{"formula": "ordered HfS₀.₅Se₁.₅", "sg": "P3m1, trigonal", "xc": "r2SCAN+D3(BJ)", "lattice parameter a [Å]": 3.713, "cell length c [Å]": 12.23, "calculated density [g/cm3]": 7.115, "mean NN distance [Å]": 2.620, "minimum first-shell distance around S [Å]": 2.542, "largest S–ligand distance in the first coordination shell [Å]": 2.542}
{"formula": "PbTi2SnO6", "sg": "Amm2", "xc": "HSE", "lattice parameter a [Å]": 3.798, "cell parameter along the b axis [Å]": 7.568, "cell length c [Å]": 9.457, "calculated density [g/cm3]": 6.323, "mean NN distance [Å]": 1.957, "minimum first-shell distance around Pb [Å]": 2.539}
{"formula": "TiSe₂ (titanium diselenide)", "sg": "P6₃mc, hexagonal", "xc": "r2SCAN+D3(BJ)", "lattice parameter a [Å]": 3.532, "cell length c [Å]": 12.33, "calculated density [g/cm3]": 5.131, "mean NN distance [Å]": 2.545, "minimum first-shell distance around Se [Å]": 2.543, "largest Se–ligand distance in the first coordination shell [Å]": 2.548, "experiment": "TiSe2 (hexagonal, P-3m1): density 5.26 g/cm³"}
{"formula": "HgIn₂Se₄ (mercury indium selenide)", "sg": "I-4, tetragonal", "xc": "GGA-PBE", "lattice parameter a [Å]": 6.013, "cell length c [Å]": 11.803, "experiment": "a = 5.764, c = 11.8 Å (defect chalcopyrite, 298 K)"}
{"formula": "ZrVSi", "sg": "P4/nmm", "xc": "r²SCAN", "lattice parameter a [Å]": 3.679, "cell length c [Å]": 7.232, "calculated density [g/cm3]": 5.777, "mean NN distance [Å]": 2.609, "experiment": "a = 3.695, c = 7.212 Å (diffraction)"}
{"formula": "cubic scandium oxide", "xc": "B3LYP", "lattice parameter a [Å]": 9.895, "experiment": "a = 9.85 Å (bixbyite)"}
{"formula": "MgO2", "sg": "Pa-3", "case": "P substituting for Mg, 1 in 8", "xc": "r²SCAN", "lattice parameter a [Å]": 4.798, "mean distance between the dopant and its 6 nearest neighbours [Å]": 1.719, "atomic volume change ΔΩ/Ω0 [%]": -1.723}
{"formula": "tetragonal barium titanate", "sg": "P4mm, tetragonal", "case": "Mg dopant on a Ti site, doped with 25% magnesium", "xc": "r²SCAN", "lattice parameter a [Å]": 4.033, "cell length c [Å]": 4.032, "mean distance between the dopant and its 6 nearest neighbours [Å]": 2.110, "atomic volume change ΔΩ/Ω0 [%]": 1.286}
{"formula": "Ba₃As₂O₈", "sg": "R-3m, rhombohedral", "case": "S dopant on an O site (2-fold site), 1/16 substitution", "xc": "r²SCAN", "lattice parameter a [Å]": 5.798, "cell length c [Å]": 21.89, "⟨dNN⟩ at the dopant site [Å]": 2.105, "atomic volume change ΔΩ/Ω0 [%]": 3.166}
{"formula": "NbNi₅", "sg": "F-43m, cubic", "case": "Mo dopant on a Nb site, 1/4 substitution", "xc": "r²SCAN", "lattice parameter a [Å]": 6.514, "mean distance between the dopant and its 16 nearest neighbours [Å]": 2.715, "atomic volume change ΔΩ/Ω0 [%]": -0.692}
{"formula": "HfGeO4", "sg": "I41/a", "case": "Pt substituting for Hf, 1 in 4", "xc": "r²SCAN", "lattice parameter a [Å]": 4.835, "cell length c [Å]": 10.70, "mean distance between the dopant and its 8 nearest neighbours [Å]": 2.257, "atomic volume change ΔΩ/Ω0 [%]": 0.820}
{"formula": "Fe3Co2Pt3Ni4", "sg": "Pmm2", "case": "Pd substituting for Ni (next to 4 Fe, 2 Ni and 6 Pt), 1 in 16", "xc": "r²SCAN", "lattice parameter a [Å]": 3.672, "cell parameter along the b axis [Å]": 3.724, "cell length c [Å]": 10.85, "mean distance between the dopant and its 12 nearest neighbours [Å]": 2.677, "atomic volume change ΔΩ/Ω0 [%]": 0.793}